Computed values

According to DFT-r2SCAN, tetragonal Ba2Pd4Ge3Sb [P-4m2] has a cell volume per atom of 22.0 Å^3/atom.

At the EAM (force field) level, Co2PtAl3 [P3m1] (remark: doubtful: it relaxed to a cell whose proportions differ from the given one's by over 8%) shows a cell volume per atom of 14.3 Å^3/atom.

At the DFT-r2SCAN level, Zr3Fe3CuGe2 [P-62m] shows a cell volume per atom of 16.2 Å^3/atom.

At the TM level, rutile SnO2 [P4_2/mnm] shows a cell volume per atom of 12.3 Å^3/atom. When it is measured, the volume is 11.92 Å³/atom (diffraction).

According to MACE-MPA-0 (a learned potential that was trained on PBE), at its own relaxed structure and not DFT's, MgCu2-type LuAl2 has a cell volume per atom of 19.4 Å^3/atom.

At the DFT-r2SCAN level, triclinic Ca2MnN3 [P-1] shows a cell volume per atom of 13.4 Å^3/atom.

At the DFT-r2SCAN level, orthorhombic MgRuSn2 [Cmcm] shows a cell volume per atom of 19.8 Å^3/atom.

At the DFT-r2SCAN level, monoclinic IrAsP [P2_1/c] shows a cell volume per atom of 16.4 Å^3/atom.